Computed values

Calculations on Sb in Cu at 250 °C and −1.5 GPa with VASP (PBE) (remark: positive pressure is hydrostatic tension) yield a vacancy–solute binding energy of 0.531 eV, an attempt frequency of 3.14 THz, a solute diffusion activation energy of 1.48 eV and a base-10 logarithm of the solute diffusivity D in cm²/s of -16.31.

With r2SCAN, we obtain for antifluorite Rb2Se (space group Fm-3m) (-1.2% biaxial strain in the (001) plane) a me* of 0.33 m_0.

With r²SCAN+rVV10, we obtain for YZrI6 (space group P2/m) a density ρ of 4.88 g/cm³, an energy relative to the most stable decomposition products of 32 meV per atom and an atomization energy per atom of 3.72 eV/atom.

Calculations on CaAl2Ga2 (space group P-3m1, #164) with PET-OMAD-S (machine-learned potential) yield a bulk elastic modulus of 47 GPa.

With r²SCAN+rVV10, averaged at 300 K, we obtain for BaMn2P2 (space group I4/mmm) a mean hole effective mass mh* of 1.10 m_0.

When BaSe (Fm-3m) is measured, the highest zone-centre phonon is 100 cm⁻¹ (infrared reflection TO mode). Calculations on rock-salt BaSe with PBEsol (remark: without LO-TO splitting) yield a maximum zone-center phonon frequency (no LO-TO splitting) of 107 cm^-1.

Calculations on LiAl(BH4)4 (space group P-4, #81) with r²SCAN+rVV10 yield a magnetic moment per atom of 0.00 Bohr magnetons per atom.

With r²SCAN+rVV10, we obtain for MoReCl7 (space group C2/m, #12) a volume of 23.8 Å³ per atom.

In the lab, Ir (Fm-3m) shows a volume of 14.15 Å³/atom (diffraction). With PBE, we obtain for face-centered cubic Ir a volume of 14.5 Å³ per atom.

Calculations on YZrCu2In (space group P42/mnm, #136) with r2SCAN yield a density ρ of 7.26 g/cm³, an atomization energy per atom of 4.36 eV/atom and a total DOS at the Fermi energy of 0.38 per eV per atom.

With r²SCAN+rVV10 with independent particles and HSE06's gap, at long wavelengths, we obtain for Cs2BaBr4 (space group I-42d, #122) (gap: HSE06, wavelength: 589, thickness: 500) a n(0) (IPA) of 1.77 and an IPA birefringence Δn(0) in the static limit of 0.012.

With r²SCAN+rVV10, we obtain for LiCaAl(OH)6 (space group P1, #1) a density ρ of 2.46 g/cm³, an energy relative to the most stable decomposition products of 22 meV per atom and an atomization energy per atom of 4.48 eV/atom.

When unstrained Sr2RuO4 (I4/mmm) is measured, the volume is 13.75 Å³/atom (diffraction). With SevenNet-l3i5 (machine-learned potential), we obtain for layered perovskite Sr2RuO4 (space group I4/mmm, #139) ((001) plane strained biaxially by -1.6%) a volume of 13.8 Å³ per atom.

Calculations on Ta8HgSe (space group P4mm, #99) with r²SCAN+rVV10 yield a density ρ of 15.35 g/cm³, an energy relative to the most stable decomposition products of 95 meV per atom, an atomization energy per atom of 7.09 eV/atom and a total DOS at the Fermi energy of 0.87 per eV per atom.

With PBE, we obtain for a sheet of PtS2 (space group P-3m1) (3 layers) (remark: doubtful: it includes the strain energy of another functional's geometry) a cleavage energy Ecl of -0.16 J m⁻².

Calculations on the (110) surface of Mn2CdSi (space group P4/mmm) (7.7 Å film) with PBE (remark: doubtful: it includes the strain energy of another functional's geometry) yield a surface energy per unit area of 1.15 J m⁻².

With PBE, we obtain for Hf2Ir2Zn (space group P4/mbm) a density ρ of 14.57 g/cm³, an energy relative to the most stable decomposition products of 126 meV per atom, an atomization energy per atom of 6.36 eV/atom and a total DOS at the Fermi energy of 0.71 per eV per atom.

As measured, GeAs (tetragonal high-pressure phase (distorted NaCl), quenched, I4mm) has a density of 6.1 g/cm³ (X-ray density). Calculations on GeAs (space group P3m1, #156) with r²SCAN+D4 yield a density ρ of 5.33 g/cm³, an energy relative to the most stable decomposition products of 101 meV per atom and a total DOS at the Fermi energy of 0.12 per eV per atom.

Calculations on antiperovskite K3AuO ((001) plane strained biaxially by -0.5%) with PBE0@PBE yield a calculated smallest direct gap of 2.645 eV.

With PBE, we obtain for B2 RuAl (at 12 gigapascals) an electronic density of states near the Fermi level (within about 0.2 eV) of 0.758 states/eV per atom and a mean carrier speed at the Fermi energy of 5.752 10⁵ m/s.

Calculations on Ni3AgAs2Se2 (space group P-3m1, #164) (NSP calculation) with r2SCAN yield a calculated band gap of 0.00 eV.

In experiments on unstrained BaF2 (Fm-3m), the thermal conductivity is 0.109 W/(cm K) (single crystal, 305 K). With PBEsol, we obtain for fluorite-type BaF2 (+1.5% uniaxial strain parallel to [110]) a minimum optical phonon frequency ω_min at the Γ point (imaginary modes negative) of 174.8 cm^-1, an orientation-averaged phonon thermal conductivity at 300 K of 5.724 W m⁻¹ K⁻¹ and a mean phonon thermal conductivity κph at 300 K, excluding phonon-isotope scattering of 5.736 W m⁻¹ K⁻¹.

Calculations on SbOF (space group Cmcm, #63) with PBE yield a density ρ of 4.42 g/cm³, an energy relative to the most stable decomposition products of 33 meV per atom and an atomization energy per atom of 4.07 eV/atom.

Calculations on a free-standing 2D crystal of SnGeS2Se2 (space group Pm, #6) (1 layer thick) with PBE+D3(BJ) yield a cleavage energy Ecl of 0.35 J m⁻².

With r2SCAN, we obtain for MoVC2 (space group P-3m1, #164) a (ρλ)_ab of 7.408 10⁻¹⁶ Ω m² and a ρ0 × λ (∥ c) of 7.589 10⁻¹⁶ Ω m².

With r2SCAN, we obtain for CaAl2C2 (space group P-3m1, #164) a me* of 0.39 m_0.

With PBEsol, we obtain for TiMoN (space group R3m, #160) (with the lattice vectors of TiMoC) (remark: without LO-TO splitting) a maximum zone-center phonon frequency (no LO-TO splitting) of 574 cm^-1.

Calculations on CaCoSi (space group P4/nmm, #129) with linear response in PBEsol yield a λep of 0.34.

In the lab, NaAlSe2 (C2/c) shows a volume of 24.88 Å³/atom (diffraction). Calculations on NaAlSe2 (space group I4/mcm, #140) with r2SCAN yield a volume of 23.1 Å³ per atom.

Experiment gives Zr3Co (Cmcm) a density of 7.07 g/cm³ (PuBr3 (BRe3) type). Calculations on Zr3Co (space group Cmcm, #63) with r2SCAN yield a density ρ of 6.93 g/cm³, an energy relative to the most stable decomposition products of 24 meV per atom, an atomization energy per atom of 5.58 eV/atom and a total DOS at the Fermi energy of 0.98 per eV per atom.

With r2SCAN, we obtain for KIr4B4 (space group I4/m, #87) a density ρ of 12.24 g/cm³, an energy relative to the most stable decomposition products of 86 meV per atom, an atomization energy per atom of 6.23 eV/atom and a total DOS at the Fermi energy of 0.18 per eV per atom.

With BLYP, we obtain for BaAlGeH (space group P3m1) (-2% biaxial strain in the (0001) plane) (remark: doubtful) a hole effective mass (harmonic mean over directions) of 0.175 m_0.